First-principles data

| Formula | Space group | Method | SOC-corrected r2SCAN band gap [eV] | observed |
|---|---|---|---|---|
| Na₂Cs₃Br₅ | Immm, #71 | r2SCAN + SOC | 4.75 | - |
| ScNbO4 | C2/c | r2SCAN + SOC | 3.80 | ScNbO4 (monoclinic wolframite-type, P2/c): band gap = 4.8 eV (powder, UV-vis diffuse reflectance) |
| Mg₃RbCs₂H₉ | R-3m, #166 | r2SCAN + SOC | 3.44 | - |
| Rb₂B₂P₂S₉ | Pmn2₁, #31 | r2SCAN + SOC | 2.78 | - |
| BiMgF5 | C2/c | r2SCAN + SOC | 4.73 | - |
| C₆H₆FN | Pca2₁, #29 | r2SCAN + SOC | 2.86 | - |
| C₂₂H₁₈F₄I₂N₂S₂ | P-1, #2 | r2SCAN + SOC | 2.71 | - |
| C₁₈H₂₈N₂O₂ | P-1, #2 | r2SCAN + SOC | 3.44 | - |
| C₃H₇Br₂NO₂Pb | P2₁/c, #14 | r2SCAN + SOC | 2.26 | - |
| V₂HfCaO₈ | I-4m2, #119 | r2SCAN + SOC | 2.98 | - |
| Rb4GeSe4 | P42/nmc | r2SCAN + SOC | 2.24 | - |
| PdHgRb₂Cl₆ | I4/mmm, #139 | r2SCAN + SOC | 0.89 | - |
| BaZnTeO₃Cl₂ | Pnma, #62 | r2SCAN + SOC | 4.24 | BaZnTeO3Cl2 (orthorhombic): optical gap = 4.48 eV |
| SrCaAg2P2 | P-3m1 | r2SCAN + SOC | 0.52 | - |
| BiCa₂Na₃O₆ | Fddd, #70 | r2SCAN + SOC | 2.33 | - |
| TcKF₈ | P4/nmm, #129 | r2SCAN + SOC | 1.18 | - |
| boron monoselenide | R3m, #160 | r2SCAN + SOC | 2.04 | - |
| C₆H₁₁NO₄ | C2, #5 | r2SCAN + SOC | 5.13 | - |
| FeSeS | P2₁3, #198 | r2SCAN + SOC | 0.63 | - |
| Bi₂BaO₄ | R-3m, #166 | r2SCAN + SOC | 2.50 | - |
| C₁₂H₁₆Cl₂N₄O₅ | P-1, #2 | r2SCAN + SOC | 2.87 | - |
| Cs2KScAt6 | Fm-3m | r2SCAN + SOC | 1.89 | - |
| germanium disulfide | I-42d, #122 | r2SCAN + SOC | 2.96 | GeS2 (amorphous): optical gap = 3.07 eV |
| ZrMgSr₂S₅ | Cmc2₁, #36 | r2SCAN + SOC | 1.55 | - |
| MgNa₆H₈ | Fm-3m, #225 | r2SCAN + SOC | 4.09 | - |
| HfZn₆Ba₆S₁₄ | I4/mcm, #140 | r2SCAN + SOC | 2.30 | - |
| PtSiP | P21 | r2SCAN + SOC | 0.19 | - |